DFT results

| Compound | Symmetry | System | expt. | Theory | Remark | Result |
|---|---|---|---|---|---|---|
| monoclinic K2 Se1 Te2 U1 | C2/m, No. 12 | - | - | r²SCAN+rVV10 | - | magnetization M 0.3 μB/atom |
| Na2BeCl4 | Pnma | - | - | r2SCAN | - | mean Bader effective charge QB of Na 0.89 e; mean Bader effective charge QB of Be 1.73 e; mean Bader effective charge QB of Cl -0.88 e |
| monoclinic pentamagnesium digallide | C2/c, No. 15 | - | - | r2SCAN | - | calculated energy band gap 0.0 eV |
| a-Si–O (33.3 at.% Si and 66.7 at.% O) | - | O-site N (N_O), mean over sites | - | HSE06 | this method missed its lab check; a learned potential made the glass; HSE06 spreads holes too much in silica; often inside a band | vertical transition level (0 → +1) relative to the valence band maximum -0.20 eV; unrelaxed charge transition level, energy below E_CBM, 0 → +1 in the 0 geometry 7.70 eV |
| orthorhombic Ni1 S2 Zr1 | Pnma, No. 62 | - | - | r2SCAN | - | Ni-site Vzz 2.90 ×10²¹ V/m²; asymmetry parameter η of the Ni EFG tensor 0.48; magnitude of e²qQ/h at the Ni site 11.3 MHz; highest Ni NQR frequency 5.88 MHz; Zr-site Vzz 1.45 ×10²¹ V/m²; asymmetry parameter η of the Zr EFG tensor 0.68 |
| R-3m LaCuO2(01-12) on P63/mmc WS2(0001) | - | - | - | r²SCAN+rVV10 with HSE06 band edges | - | VBM of the film relative to the substrate -0.07 eV; CBM of the film relative to the substrate 2.24 eV |
| orthorhombic In1 Nb3 | Cmcm, No. 63 | - | - | r2SCAN | - | shear modulus 59.2 GPa; Young's modulus 158 GPa; Poisson's ratio (μ) 0.33; density 8.72 g/cm³; bulk modulus B 156 GPa; A^U 0.56 |
| triclinic Hf1 Na2 O7 Si2 | P-1, No. 2 | - | - | r²SCAN with HSE06 band edges | - | p-type doping limit above the VBM 1.69 eV; EC − EF at the n-type dopability limit 1.43 eV |
| orthorhombic Er2 O4 Sr1 | Pnma, No. 62 | - | - | r2SCAN | - | average electron effective mass 0.74 m₀ |
| orthorhombic Ca1 Ir1 Sn1 | Pnma, No. 62 | - | - | r2SCAN | - | 450 nm reflectance 42 %; 550 nm reflectance 58 %; 633 nm reflectance 60 %; 650 nm reflectance 59 % |
| monoclinic Ni3 Pt1 Si4 | P21/m, No. 11 | at 600 K | - | r2SCAN | metallic, and in good metals electrons carry most of the heat; by r2SCAN, their part is 44 W/(m K) at 300 K; the lattice part leaves out scattering by electrons, so may be too high | phonon thermal conductivity 2.5 W m⁻¹ K⁻¹; lattice thermal conductivity without isotope scattering 2.5 W m⁻¹ K⁻¹; phonon thermal conductivity for a grain size of 100 nm 1.9 W m⁻¹ K⁻¹; phonon thermal diffusivity 0.80 mm²/s; isochoric heat capacity per unit volume 3.15 MJ/(m³ K); heat-capacity-weighted phonon–phonon linewidth in per cent of frequency 3.0 |
| LaAuGe2 | Cmcm | - | - | r2SCAN | - | volume-specific absorption cross-section σ_abs/V of a small sphere in H₂O (400–700 nm) 16 μm²/μm³; volume-specific absorption cross-section σ_abs/V of a small sphere in H₂O (700–1350 nm) 5.1 μm²/μm³ |
| cubic Cr1 Mn1 Rh1 Zn1 | F-43m, No. 216 | - | - | r2SCAN | - | electronic DOS at the Fermi energy 0.35 per eV per atom |
| orthorhombic chromium antimony trisulfide | Pnma, No. 62 | - | - | r²SCAN+rVV10 | - | convex hull distance ΔE_hull 0.0 meV/atom; crystal binding energy relative to isolated atoms 3.87 eV/atom; density 4.41 g/cm³; E_form (SOC) -0.707 eV/atom |
| hexagonal Ag1 Cu2 Mg3 Y3 | P-62m, No. 189 | - | - | r2SCAN | - | mean Bader atomic volume of yttrium 18.6 Å³; mean Bader atomic volume of magnesium 9.3 Å³; mean Bader atomic volume of copper 35.9 Å³; mean Bader atomic volume of silver 43.1 Å³ |
| monoclinic Ga1 In1 Po1 Se2 | Cc, No. 9 | - | - | PBEsol | - | calculated energy band gap 1.0 eV |
| monoclinic Fe2 Ir2 Pt3 Rh2 | Cm, No. 8 | - | - | PBEsol+DMFT | not the ground state | calculated energy band gap 0.0 eV |
| tetragonal ZrO2(101) with a monoclinic Bi2O3(11-1) overlayer | - | - | - | r²SCAN+rVV10 with HSE06 band edges | - | VBM of the film relative to the substrate 1.46 eV |
| URu2Si2 | I4/mmm | - | volume = 16.40 Å³/atom (diffraction) | r2SCAN | - | volume per atom 17 Å3/atom |
| tetragonal CdZnTe2(100) [zincblende (110)] with a trigonal SrSb2O6(10-11) overlayer | - | - | - | r²SCAN+rVV10 with HSE06 band edges | - | VBM of the film relative to the substrate -3.39 eV; CBM of the film relative to the substrate -0.07 eV |
| (001)-oriented orthorhombic Ba1 Ca1 Si1 surface | Pnma, No. 62 | - | - | r2SCAN | - | specific surface energy 0.6 J/m² |
| cubic ZnSe(110) with a cubic AlP(110) overlayer | - | - | - | r²SCAN+rVV10 | this method missed its lab check | CBM of the film relative to the substrate -0.12 eV |
| tetragonal Fe1 Ge3 Ir4 Sr2 | P-4m2, No. 115 | -0.75% uniaxial strain along [110] | - | PET-OMat-S (machine-learned potential) | - | volume per atom 19 Å3/atom |
| (010)-oriented orthorhombic magnesium tin nitride surface | - | MgSnN2 termination above MgSnN2, pattern: 2 of 2 that end so, from the bulk band edges | - | r2SCAN | - | surface electron affinity 4.0 eV |
| 1L-α-In2Se3 (tetrahedral In down) in contact with Ni(100) | - | - | - | r²SCAN+rVV10 with HSE06 band edges | the sheet didn't stay whole; this method failed a lab check: a barrier's change between two contacts, against spectra | n-type SBH 0.268 eV; p-type SBH 1.27 eV |
| (11-20)-oriented rhombohedral Au2 Cu3 In1 Sn6 surface | R-3, No. 148 | 11.2 Å film | - | HSE12s | - | electronic density of states near the Fermi level (within about 0.2 eV) 0.285 states/eV per atom |
| triclinic Co2 Nd5 O12 | P1, No. 1 | - | - | r²SCAN+U | - | average electron effective mass 43.00 m₀ |
| Ca4Al6O12S | I-43m | - | - | r2SCAN | - | shear modulus 31.5 GPa; Young's modulus 85.1 GPa; Poisson's ratio (μ) 0.35; density 2.47 g/cm³; bulk modulus B 95.3 GPa; A^U 0.33 |
| zinc-blende aluminum arsenide | - | - | formation enthalpy = -116.3 kJ/mol (cubic, 298 K) | the RPA on formation and cohesion (on r²SCAN's orbitals) | - | formation energy from exact exchange plus RPA correlation (EXX+RPA) -0.66 eV/atom |
| TaTiC | Pmmn | - | - | PET-MAD-S 1.6 (machine-learned potential) | - | lowest Γ-point phonon frequency excluding acoustic modes (imaginary reported as negative) 103.3 1/cm |
| BaSn3Te4 | Cmmm | holes | - | HSE06+SOC | - | absolute Seebeck coefficient S(T = 300 K) at doping level N = 1e+18 cm⁻³ 234 μV K⁻¹; absolute Seebeck coefficient S(T = 300 K) at doping level N = 1e+19 cm⁻³ 105 μV K⁻¹; absolute Seebeck coefficient S(T = 300 K) at doping level N = 1e+20 cm⁻³ 102 μV K⁻¹; absolute Seebeck coefficient S(T = 300 K) at doping level N = 1e+21 cm⁻³ 50 μV K⁻¹ |
| monoclinic C14H4Cl2N2O6 | P21/c, No. 14 | - | - | r²SCAN+rVV10 | - | me* along b 7.8 m₀; electron effective mass in a direction tilted 7 degrees from the c axis 8.8 m₀; electron eff. mass (7° off the (100) normal) 28 m₀ |